{"formula": "TaK₃F₈", "sg": "P6₃mc, No. 186", "xc": "r2SCAN", "electron density of states mass [m_e]": 43, "effective density of conduction states at 300 K [per cm³]": 7e+21, "distance to the next conduction band [eV]": 0.00, "hole mass [m_e]": 4.9, "hole density of states mass [m_e]": 11, "effective density of valence states at 300 K [per cm³]": 9.5e+20}
{"formula": "Rh₅NiHf₆", "sg": "Immm, No. 71", "xc": "r2SCAN", "mean Bader basin volume (Hf) [Å³]": 13.5, "mean Bader basin volume (Ni) [Å³]": 17.4, "mean Bader basin volume (Rh) [Å³]": 21.2}
{"formula": "SrRh2Sb2", "sg": "P4/nmm", "case": "(102) surface", "xc": "r²SCAN+rVV10", "work function [eV]": 3.64}
{"formula": "Ta2Co on Cd2SeTe(001)", "xc": "r2SCAN", "interface energy [J/m²]": 0.71}
{"formula": "Mg4AlB10", "sg": "P6/mmm", "xc": "r2SCAN", "unscreened plasma energy of free electrons [eV]": 6.57, "least unscreened plasma energy over polarisations [eV]": 5.57, "plasmonic quality −ε1/ε2 at 633 nm": 0.61, "sunlight absorbed by an opaque piece [%]": 35, "daylight through a 10 nm film [%]": 55, "width of hyperbolic range [eV]": 0.00}
{"formula": "Y2AlF9", "sg": "P-3m1", "case": "electrons", "xc": "r²SCAN + spin-orbit coupling", "Seebeck coefficient at 600 K (doping 1e+18 per cm³) [μV/K]": -528, "Seebeck coefficient at 600 K (doping 1e+19 per cm³) [μV/K]": -332, "Seebeck coefficient at 600 K (doping 1e+20 per cm³) [μV/K]": -152}
{"formula": "YO(NO3)", "sg": "Pcca", "case": "electrons", "xc": "HSE06 + spin-orbit coupling", "remark": "The electrons are so heavy that they may hop rather than move in bands, which the calculation assumes", "Seebeck coefficient at 900 K (doping 1e+18 per cm³) [μV/K]": -850, "Seebeck coefficient at 900 K (doping 1e+19 per cm³) [μV/K]": -651, "Seebeck coefficient at 900 K (doping 1e+20 per cm³) [μV/K]": -453, "Seebeck coefficient at 900 K (doping 1e+21 per cm³) [μV/K]": -253}
{"formula": "Pt₃Zr₂Se₁₀", "sg": "C2/m, No. 12", "case": "two-dimensional structure, N = 2 layers", "xc": "r²SCAN+rVV10", "cleavage energy [J/m2]": 0.35}
{"formula": "Zn₂Rh₃Ti₂", "sg": "C2/m, No. 12", "xc": "r2SCAN", "reflectance (450 nm) [%]": 52, "reflectance (550 nm) [%]": 49, "reflectance (633 nm) [%]": 51, "reflectance (650 nm) [%]": 51}
{"formula": "SnP (110) surface", "sg": "I4mm, No. 107", "case": "top layer SnP, then SnP", "xc": "r2SCAN", "outer atoms move out from slab middle (Sn) [Å]": -0.11, "outer atoms move out from slab middle (P) [Å]": -0.02}
{"formula": "Fe₄Cu₃LaO₁₂", "sg": "Im-3, No. 204", "xc": "r²SCAN+U", "largest atomic moment [μB]": 3.92, "magnetisation [T]": 0.00, "lead of parallel spins over the best other order [meV per magnetic atom]": -186, "measured": "ordered moment = 4.03 μB (for Fe, 50 K, neutron powder diffraction)"}
{"formula": "Sc12In3Sn", "sg": "P4/mmm", "xc": "r2SCAN", "electrons outside the atoms per formula unit": 0.62}
{"formula": "tetragonal TiSrO₃", "case": "interstitial N (Nᵢ) diffusion, q = -1", "xc": "r2SCAN", "migration barrier (in all three dimensions) [eV]": 1.26}
{"formula": "Cd2SeS", "sg": "P-4m2", "case": "electrons", "xc": "r²SCAN + spin-orbit coupling", "Seebeck coefficient at 600 K (doping 1e+18 per cm³) [μV/K]": -324, "Seebeck coefficient at 600 K (doping 1e+19 per cm³) [μV/K]": -147, "Seebeck coefficient at 600 K (doping 1e+20 per cm³) [μV/K]": -47}
{"formula": "MgCd4O5", "sg": "I4/m", "case": "electrons", "xc": "HSE06 + spin-orbit coupling", "highest power factor over relaxation time (300 K) [×10¹⁰ W/(m K² s)]": 1.8, "highest power factor over relaxation time (600 K) [×10¹⁰ W/(m K² s)]": 5.1, "highest power factor over relaxation time (900 K) [×10¹⁰ W/(m K² s)]": 9.2}
{"formula": "Hf2PtP", "sg": "P21/m", "xc": "r2SCAN", "unscreened plasma energy of free electrons [eV]": 3.17, "least unscreened plasma energy over polarisations [eV]": 2.10, "lowest plasmon [eV]": 18.58, "sunlight absorbed by an opaque piece [%]": 49, "daylight through a 10 nm film [%]": 31, "width of hyperbolic range [eV]": 0.00}
{"formula": "UCs₄Br₇", "sg": "C2/m, No. 12", "xc": "r²SCAN+U", "theoretical least direct gap [eV]": 2.19, "theoretical band gap with spin-orbit coupling [eV]": 1.91}
{"formula": "GaCuZr", "sg": "P6₃/mmc, No. 194", "xc": "r2SCAN", "mean Bader charge (Zr) [e]": 1.43, "mean Bader charge (Cu) [e]": -0.87, "mean Bader charge (Ga) [e]": -0.56}
{"formula": "bixbyite-type Sm₂O₃", "xc": "r2SCAN", "elastic constant (C11) [GPa]": 204, "elastic constant (C12) [GPa]": 110, "elastic constant (C44) [GPa]": 66.1}
{"formula": "Ti₂ZrHfP₂", "sg": "I4mm, No. 107", "xc": "r2SCAN", "absorption of a small sphere in water (400 to 700 nm) [μm²/μm³]": 15, "absorption of a small sphere in water (700 to 1350 nm) [μm²/μm³]": 5.1}
{"formula": "Ag₂BaGeTe₃Se", "sg": "P1, No. 1", "xc": "r²SCAN+rVV10", "remark": "without LO-TO splitting", "top optical phonon [cm-1]": 260}
{"formula": "Heusler NbRu2Ga", "sg": "Fm-3m", "xc": "PET-MAD-S 1.6 (machine-learned potential)", "energy of formation [eV/atom]": -0.59}
{"formula": "RhAu4", "sg": "Immm", "xc": "HSE06", "theoretical band gap [eV]": 0.00}
{"formula": "Cu₂PtPd₂", "sg": "Pm, No. 6", "xc": "EAM (force field)", "volume [Å³/atom]": 13.8}